r2SCAN+rVV10 shifted to the HSE06 gap gives C20H20O6 (space group P-1) a principal refractive index at 589 nm (56° from a) of 1.55, a principal refractive index at 589 nm (36° from a) of 1.81 and an index of refraction at 589 nm for light polarized 29° from the c-axis of 1.87. r2SCAN meta-GGA gives Sc2CoRu5B2 (space group P4/mbm) a principal component of the electric field gradient at the scandium site of 2.30 ×10²¹ V/m², an EFG asymmetry parameter η at the Sc site of 0.94, a magnitude of the Sc quadrupole coupling constant of 12.2 MHz, a maximum scandium nuclear quadrupole resonance (NQR) frequency of 2.37 MHz, a principal component of the electric field gradient at the cobalt site of 0.83 ×10²¹ V/m² and an EFG asymmetry parameter η at the Co site of 0.00. r2SCAN meta-GGA predicts that MgZnZrO4 (space group Imma) (at 300 K) has a cubic force at classical thermal amplitudes (% of harmonic) of 17, a 4ph percentage of the scattering rate of heat-carrying modes of 5 and a percentage of κ_lat carried by phonon coherences of 4. DFT (PBEsol) gives a P dopant on an As site in UCu2As2 (space group P-3m1) (1/18 substitution) a density of states within about 0.4 eV of the Fermi energy of 1.013 states/eV per atom, a spin polarization ratio near the Fermi energy of 90.79 %, a net magnetic moment of the simulation cell (spin only) of 18 Bohr magnetons and a largest single-site spin moment (m_max) of 1.835 Bohr magnetons. r2SCAN+rVV10 predicts that RbKZn2As2 (space group P-3m1) has an energy offset between the first and second valence bands of 0.00 eV. r2SCAN meta-GGA predicts that ScCoGa5 (space group P4/mmm) has an average partial charge on scandium by Bader partitioning of 1.43 e, an average partial charge on cobalt by Bader partitioning of -0.59 e and an average partial charge on gallium by Bader partitioning of -0.17 e. DFT-LDA gives a Mn dopant on a Ni site in Mg2Ni3As (space group R-3m) (1/12 substitution) a density of states within about 0.4 eV of the Fermi energy of 0.513 states/eV per atom, a spin polarization ratio near the Fermi energy of -1.67 %, a net magnetic moment of the simulation cell (spin only) of 2.798 Bohr magnetons and a largest single-site spin moment (m_max) of 3.121 Bohr magnetons. r2SCAN+rVV10 predicts that Tl3Y2SbS6 (space group C2/m) has an elastic stiffness constant C44 of 30.5 GPa, an elastic stiffness constant C55 of 30.4 GPa, an elastic stiffness constant C66 of 33.5 GPa, an elastic stiffness constant C15 of -13.4 GPa, an elastic stiffness constant C25 of 13.5 GPa and an elastic stiffness constant C35 of 0.0 GPa. r2SCAN meta-GGA predicts that NbNi4 (space group Imma) has a PDOS(EF) of niobium 4d orbitals per eV per atom of Nb of 0.39 and a PDOS(EF) of nickel 3d orbitals per eV per atom of Ni of 0.32. r2SCAN meta-GGA predicts that Yb2CuGe4O12 (space group P-1) (at 600 K) has a median phonon mean free path for heat conduction of 14 nm, a v_median of heat-carrying phonons of 2.6 km/s and a median τph (heat carriers) of 4.8 ps. r2SCAN meta-GGA gives MnPd3Cu4 (space group I4/mmm) a worst-axis ρ0λ of 15.5 ×10⁻¹⁶ Ω m². r2SCAN+U+rVV10 predicts that VF4 (space group P21/c) has a ΔEf of -3.0 eV/atom. Experiment gives it a formation enthalpy of -1343 kJ/mol (298 K). optPBE-vdW predicts that a Se dopant on an As site (4-fold site) in Ca2AgCu4As3 (space group C222) (1/9 substitution) has a density of states within about 0.4 eV of the Fermi energy of 0.295 states/eV per atom. r2SCAN with HSE06 band edges predicts that Nd on Ba's site in BaMgAsF (space group P4/nmm) (remark: further charges may be stable) has a PL FWHM (300 K, hole capture, initial charge 0) of 0.34 eV. HSE06 + spin-orbit coupling gives holes in chalcopyrite LiAlTe2 a maximum power factor per unit relaxation time (PF/τ) at 300 K of 7.9 ×10¹⁰ W/(m K² s), a maximum power factor per unit relaxation time (PF/τ) at 600 K of 24 ×10¹⁰ W/(m K² s) and a maximum power factor per unit relaxation time (PF/τ) at 900 K of 36 ×10¹⁰ W/(m K² s). the bands' velocities (r2SCAN, with PBEsol's spin-orbit correction) predicts that Rh5Pt2 (space group C2/m) (spin-orbit: if heavy) has a r2SCAN plasma energy including any spin-orbit correction of 6.82 eV. r2SCAN+rVV10 with HSE06 band edges gives P63/mmc Ti2AlN(0001) on R-3m Ba2NF(0001) (remark: this method failed a lab check: a barrier's change between two metals on one substrate) an n-type barrier height of 0.514 eV and a p-type barrier height of 1.32 eV. r2SCAN meta-GGA gives the Y2BO3N (10-10) surface (space group P3m1) a surface formation energy of 1.2 J/m^2. HSE06 hybrid DFT predicts that HfFe2Pd9 (space group P4/mmm) (+2% (110) biaxial strain) has a density of states within about 0.4 eV of the Fermi energy of 0.319 states/eV per atom, a spin polarization ratio near the Fermi energy of -15.96 % and a largest single-site spin moment (m_max) of 3.901 Bohr magnetons. r2SCAN+U+rVV10 predicts that Tl2MnI5 (space group P1) has a saturation magnetization of 0.17 T and a spin polarisation at the Fermi level of 73 %. r2SCAN meta-GGA predicts that KCa2BiO5 (space group Immm) has a ΔEf of -2.1 eV/atom. HSE06 hybrid DFT predicts that Ga4AlB3As8 (space group Pmm2) has a computed lowest direct band-gap energy E_dir of 1.032 eV. vdW-DF3-opt1 predicts that NiAs-type NbS (space group P63/mmc) has a mean atomic volume of 15 Å^3/atom. Experiment gives it a volume of 15.42 Å³/atom (diffraction). r2SCAN meta-GGA gives TlSrVO4 (space group P212121) an elastic stiffness constant C44 of 31.9 GPa, an elastic stiffness constant C55 of 30.5 GPa and an elastic stiffness constant C66 of 26.4 GPa. r2SCAN shifted to the HSE06 gap predicts that ordered Mg0.5Hg0.5S (space group Cm) has a refractive index extrapolated to infinite wavelength of 2.33, an optical dielectric constant of 5.42, a real refractive index (589 nm) of 2.63, a birefringence Δn at long wavelengths of 0.031, a double refraction for 589 nm light of 0.170 and a direct absorption onset at α = 1 μm⁻¹ of 2.07 eV. r2SCAN+rVV10 gives Ga2NpF6 (space group P-3m1) a principal component of the electric field gradient at the gallium site of -7.08 ×10²¹ V/m², an EFG asymmetry parameter η at the Ga site of 0.00, a magnitude of the Ga quadrupole coupling constant of 29.3 MHz, a maximum gallium nuclear quadrupole resonance (NQR) frequency of 14.6 MHz, a principal component of the electric field gradient at the fluorine site of 7.83 ×10²¹ V/m² and an EFG asymmetry parameter η at the F site of 0.01. DFT (PBEsol) predicts that CoTe (space group P63/mmc) has a mean atomic volume of 17 Å^3/atom. phonons alone in r2SCAN, at 300 K predicts that Ti4Be5Si3 (space group P2/m) (spin-orbit: if heavy) has an electron-phonon resistivity ρe-ph at T = 300 K of 19.13 μΩ·cm and an electron mean free path λ at 300 K (r2SCAN, with any SOC correction) of 11.4 nm. CHGNet 0.3.0 (machine-learned potential) gives K2NiF4-type Ca2GeO4 a mean atomic volume of 12 Å^3/atom. Experiment gives Ca2GeO4 (Pnma) a volume of 14.46 Å³/atom (295 K, diffraction). r2SCAN meta-GGA predicts that LaPtSbO6 (space group P312) has an optical dielectric constant of 4.53, an ε_ionic of 8.72, an index of refraction of 2.13, an optical birefringence of 0.212, a reflectance R (hν < Eg) of 0.130 and an αe of 16.2 Å³ per formula unit. DFT (PBEsol) gives Zr4FeN2 (space group Cmcm) (ferromagnetic) (remark: doubtful) a largest single-site spin moment (m_max) of 0.128 Bohr magnetons. r2SCAN shifted to the HSE06 gap predicts that ordered Ge0.5Si0.5 (space group P21) has a refractive index extrapolated to infinite wavelength of 3.53, an optical dielectric constant of 12.4, a real refractive index (589 nm) of 4.19, a birefringence Δn at long wavelengths of 0.012, a double refraction for 589 nm light of 0.029 and a direct absorption onset at α = 1 μm⁻¹ of 2.32 eV.